## tetragonal silver gallium sulfide
r2SCAN results
average atomic volume at 300 K: 21.70 Å^3/atom
crystal density (300 K): 4.62 g/cm3
static bulk modulus B_0: 68 GPa
modulus of hydrostatic compression at a temperature of 0 K: 67 GPa
expt.: volume 21.30 Å³/atom (diffraction), density 4.7 g/cm³, bulk modulus 60 GPa (isothermal, static compression)